DFT results

1. Rb2InAcCl6 (space group P21/c): r2SCAN+rVV10 In quadrupolar coupling constant CQ (absolute value) 30.4 MHz, highest In NQR frequency 4.65 MHz, Vzz at the Ac nucleus 5.37 ×10²¹ V/m², ηQ(Ac) 0.47
2. PbAg₂Cl₄ (space group C2/m, no. 12): r2SCAN shifted to the HSE06 gap+SOC refractive index at 589 nm normal to the bc plane 2.03, nb(589 nm) 2.11, RI at 589 nm (along c) 2.13
3. K2FeGeTe4 (space group I-42m), +0.5% uniaxial strain along [001]: GGA-PBEsol frequency of the lowest Γ-point optical mode (negative values denote imaginary frequencies) 43.27 1/cm
4. HfMn (space group Fd-3m): r²SCAN Vzz at the Hf nucleus -18.4 ×10²¹ V/m², ηQ(Hf) 0.81, Hf quadrupolar coupling constant CQ (absolute value) 1499 MHz, highest Hf NQR frequency 299 MHz
5. RbLiAg2Te2 (space group P-3m1): HSE E_f -0.72 eV per atom
6. strontium dinitrate (space group Pa-3, no. 205), point defect Er_Sr, in equilibrium with the host's decomposition products: r2SCAN with HSE06 band edges (remark: further charges may be stable) defect formation energy at the valence band maximum (q = +1) 0.09 eV, defect formation energy at the valence band maximum (q = 0) 4.22 eV, defect formation energy at the valence band maximum (q = -1) 9.21 eV
7. zinc titanium nitride (space group P3m1, no. 156), (11-22)-oriented surface: r2SCAN+rVV10 specific surface energy 1.94 J/m²
8. VCs₄Te₄ (space group P4₂/nmc, no. 137): r2SCAN+rVV10 theoretical band gap Eg 0.32 eV
9. PbSnMg₆NF (space group F-43m, no. 216): SevenNet-0 (machine-learned potential) frequency of the lowest Γ-point optical mode (negative values denote imaginary frequencies) -63.57 1/cm
10. AlAs₀.₈₇₅P₀.₁₂₅/GaAs₀.₈₁₂₅Sb₀.₁₈₇₅ heterojunction grown on GaAs(110): HSE06+SOC conduction band offset of GaAs₀.₈₁₂₅Sb₀.₁₈₇₅ with respect to AlAs₀.₈₇₅P₀.₁₂₅ 0.004 eV, valence band offset of AlAs₀.₈₇₅P₀.₁₂₅ with respect to GaAs₀.₈₁₂₅Sb₀.₁₈₇₅ -0.949 eV, theoretical band gap of AlAs₀.₈₇₅P₀.₁₂₅ 1.987 eV, theoretical band gap of GaAs₀.₈₁₂₅Sb₀.₁₈₇₅ 1.042 eV
11. beta-mercury(II) sulfide: QSGW minimum direct band gap (QSGW) 0.65 eV; vs experiment: HgS (F-43m): optical gap = 0.54 eV (film, absorption edge from transmission and reflection)
12. MoWTa₃ (space group P-1, no. 2): r²SCAN E_f -0.11 eV per atom
13. Al₂Ag₄Ba₃ (space group C2/m, no. 12): r²SCAN Vzz at the Al nucleus 1.45 ×10²¹ V/m², ηQ(Al) 0.05, Al quadrupolar coupling constant CQ (absolute value) 5.14 MHz, highest Al NQR frequency 1.54 MHz
14. CaCl2·2H2O (space group Pbcn), holes: r2SCAN+SOC thermoelectric power at room temperature and a carrier density of 1e+18 cm⁻³ 781 μV K⁻¹, thermoelectric power at room temperature and a carrier density of 1e+19 cm⁻³ 583 μV K⁻¹, thermoelectric power at room temperature and a carrier density of 1e+20 cm⁻³ 384 μV K⁻¹, thermoelectric power at room temperature and a carrier density of 1e+21 cm⁻³ 189 μV K⁻¹
15. ZnNi (space group C2/m, no. 12): r²SCAN Zn quadrupolar coupling constant CQ (absolute value) 9.51 MHz, highest Zn NQR frequency 2.85 MHz
16. Hf₂MgRb₂O₆ (space group R-3, no. 148): r²SCAN E_f -3.02 eV per atom